DFT results

tetragonal K5AgO2Po (P4/mmm, no. 123) by optB88-vdW -> hole effective mass (harmonic mean over directions) 1.386 m_e
monoclinic Ca4Pd2Cu (Cm, no. 8) by DFT-r2SCAN -> Pd–Cu nearest-neighbor distance 2.60 Å, smallest palladium–palladium separation d_min 2.82 Å, Ca–Pd nearest-neighbor distance 2.91 Å, Ca–Cu nearest-neighbor distance 2.96 Å
NaCl-type CsBr by r2SCAN+rVV10 and r2SCAN -> electron Fröhlich coupling constant 3.71, Eb (electron polaron) 55 meV, polaronic electron mass 0.87 m_e, mean longitudinal optical phonon energy 14 meV
monoclinic Eu2SiO4 (P21/c, no. 14) by DFT-r2SCAN -> calculated minimum direct band gap 0.56 eV; vs measured: band gap = 2.5 eV (295 K, optical absorption edge)
monoclinic Hg5CdS6 (Cm, no. 8) by DFT-HSE06 -> magnetic moment 0.00 Bohr magnetons per atom
spinel NiFe2S4 by DFT-r2SCAN -> single-crystal elastic constant C11 190 GPa, single-crystal elastic constant C12 67.0 GPa, single-crystal elastic constant C44 54.5 GPa
hexagonal Zr4AuC2As (P-6m2, no. 187) by DFT-r2SCAN -> maximum ρλ over the transport axes 101 ×10⁻¹⁶ Ω m²
YC2 (C2/m) by DFT-PBEsol -> compression modulus 119 GPa